DFT results

When Co3 Li4 O7 (P-1) is calculated with r²SCAN+U, the average volume per atom is 8 A^3/atom. When Ge4 Pt1 Rh3 Sr2 (P-4m2) is calculated with DFT (r2SCAN), the average volume per atom is 19 A^3/atom. When Mg1 Mn1 O6 Y2 (C2/m) is calculated with r²SCAN+U, the average volume per atom is 11 A^3/atom. When C7H4BrNO (P21) is calculated with rVV10, the average volume per atom is 11 A^3/atom. In experiments on it, the volume is 11.71 Å³/atom (100 K, diffraction). When Al1 Pt3 Ti2 (Cmmm) is calculated with DFT (r2SCAN), the average volume per atom is 15 A^3/atom. We ran DFT (r2SCAN) on Al1 Ba1 Cu1 Pt1 (R3m) and found that its average volume per atom is 23 A^3/atom. When ordered Rb0.25K0.5Li0.25Ge0.75Si0.25 (Pmn21) is calculated with DFT (r2SCAN), the average volume per atom is 31 A^3/atom. When In7GaP2As6 (Pmm2) (-1% biaxial strain in the (001) plane) is calculated with DFT (r2SCAN), the average volume per atom is 27 A^3/atom. When Ag1 I1 O6 Ra2 (Fm-3m) is calculated with DFT (r2SCAN), the average volume per atom is 16 A^3/atom. We ran rev-vdW-DF2 on Br1 H2 La1 (R-3m) and found that its average volume per atom is 18 A^3/atom. We ran r²SCAN+D3(BJ) on Al2Te5 (Cmc21) (+1% biaxial strain in the (001) plane) and found that its average volume per atom is 33 A^3/atom. We ran DFT (r2SCAN) on Ti2NbSn (P42/mmc) and found that its average volume per atom is 18 A^3/atom. We ran DFT (r2SCAN) on Al1 Mn2 Y1 (Pmc21) and found that its average volume per atom is 19 A^3/atom. When ordered Zr0.5Ti0.5Se2Br2 (C2) is calculated with rVV10, the average volume per atom is 27 A^3/atom. We ran HSEsol+SOC on ordered PtCd0.5Zn0.5 (Pmmm) and found that its average volume per atom is 15 A^3/atom. Experiment gives PtCd0.5Zn0.5 (P4/mmm) a volume of 15.22 Å³/atom (diffraction). We ran DFT (r2SCAN) on Mg2 O4 Zr1 (C2/c) and found that its average volume per atom is 11 A^3/atom. When ordered Sn0.75Ge0.25Te (P4/mmm) is calculated with r²SCAN+rVV10, the average volume per atom is 30 A^3/atom. We ran HSE06+D3 on As2 Se3 (Pnma) and found that its average volume per atom is 23 A^3/atom. In experiments on As2 Se3 (P21/c), the volume is 25.93 Å³/atom (diffraction). When Fe1 Ni6 Pt2 (C2/m) is calculated with DFT (r2SCAN), the average volume per atom is 12 A^3/atom. We ran SevenNet-l3i5 (machine-learned potential) on K2TiBr4I2 (C2/m) (at 6 GPa) and found that its average volume per atom is 28 A^3/atom. We ran DFT (r2SCAN) on Se5 Sn4 Zn1 (R-3m) and found that its average volume per atom is 25 A^3/atom. When Ge1 Li1 Ni2 (Immm) is calculated with DFT (r2SCAN), the average volume per atom is 11 A^3/atom. We ran r²SCAN+D3(BJ) on Hf2 Se6 Zr1 (R-3) and found that its average volume per atom is 25 A^3/atom. When CsAg5Te3 (P42/mnm) is calculated with r²SCAN+rVV10, the average volume per atom is 27 A^3/atom. Experimentally, it has a volume of 27.51 Å³/atom (diffraction). We ran r²SCAN+rVV10 on Ti2O3(TeO3) (P1) and found that its average volume per atom is 13 A^3/atom. When CaAl2HfO6 (Pbca) is calculated with DFT (r2SCAN), the average volume per atom is 12 A^3/atom. We ran rev-vdW-DF2 on Ag1 As2 Ba2 Cu1 (P-6m2) and found that its average volume per atom is 27 A^3/atom. We ran rev-vdW-DF2 on B4 N3 P1 (Imm2) and found that its average volume per atom is 11 A^3/atom. When Ba2CaZn3O3S3 (R3) is calculated with r²SCAN+D3(BJ)-ATM, the average volume per atom is 20 A^3/atom. When Ba3 O9 Y4 (R3) is calculated with DFT (r2SCAN), the average volume per atom is 17 A^3/atom. We ran DFT (r2SCAN) on Mg3 Rh1 Zn1 (Pmmn) and found that its average volume per atom is 18 A^3/atom. We ran DFT (r2SCAN) on Au1 F6 Ir1 (P-1) and found that its average volume per atom is 14 A^3/atom.